DFT results

With r2SCAN meta-GGA, we obtain for CaLuNi₂P₂ (P6₃/mmc, #194) a density ρ of 6.48 g/cc, an energy relative to competing phases of -9 meV/atom, an atomization energy per atom of 4.92 eV atom⁻¹ and a density of states at the Fermi energy of 0.32 per eV per atom.

With r2SCAN+rVV10, we obtain for K₂S₄TaTl (P2₁, #4) (no spin) a density ρ of 4.34 g/cc and an atomization energy per atom of 4.35 eV atom⁻¹.

With DFT (PBEsol), we obtain for AuCu3-type In₃Sc (Pm3̄m, #221) (on the lattice of YIn3) a lowest zone-centre optic mode frequency (negative when imaginary) of 79.21 cm⁻¹.

With PET-OMAD-S (machine-learned potential), we obtain for Mg₄Sc (I4/m, #87) a lowest zone-centre optic mode frequency (negative when imaginary) of 157.2 cm⁻¹.

Calculations on gamma-MoC (P-6m2) (at 20 GPa) with DFT (PBEsol) yield an atomic volume of 10 Å^3/atom.

Calculations on Cu₃Te₄V (P4̄3m, #215) with DFT (PBE) yield a density ρ of 5.92 g/cc, an energy relative to competing phases of -88 meV/atom and an atomization energy per atom of 3.44 eV atom⁻¹.

With RPBE, we obtain for C₂Cr₂V (Cmcm, #63) (compare: mixture) a RPBE equilibrium volume of 9.40 Å^3/atom, a RPBE enthalpy of formation ΔH_f at 0 K of -0.150 eV atom⁻¹ and a maximum local magnetic moment (RPBE) of 0.00 μB. When C2Cr2V (Cmcm) is measured, the volume is 9.27 Å³/atom (diffraction).

With SevenNet-0 (machine-learned potential), we obtain for AgIn₃ (P3̄m1, #164) (remark: doubtful: it relaxed to a cell whose proportions differ from the given one's by over 8%) an E_f of 0.0 eV atom⁻¹.

Calculations on BiPO4 (I-42m) with HSE06 hybrid DFT yield a calculated E_g of 5.1 eV. In experiments on BiPO4 (P21/c), the band gap is 3.92 eV (powder, diffuse reflectance).

Calculations on Li4Pd3Ag (P-6m2) with r2SCAN meta-GGA yield a phonon-limited resistivity along the most conductive direction at 300 K of 3.21 micro-ohm cm, a maximum-to-minimum directional resistivity ratio of 3.05, a phonon-limited resistivity at 77 K from the Ziman formula (r2SCAN) of 0.65 micro-ohm cm, a r2SCAN phonon-limited TCR at 300 K of 0.37 % per K, a τ_Drude (300 K, r2SCAN) of 32.9 fs and a plasma energy ħω_p (r2SCAN) of 6.00 eV.

With HSE06 hybrid DFT, we obtain for AuCuTe₃Th (Cmcm, #63) a calculated E_g of 0.2 eV.

With PET-OMAD-S (machine-learned potential), we obtain for rock-salt CsCl (Fm-3m) (remark: without LO-TO splitting) a highest Γ-point phonon frequency of 96 cm⁻¹. When CsCl (Pm-3m) is measured, the highest zone-centre phonon is 101 cm⁻¹ (film, far-infrared transmission).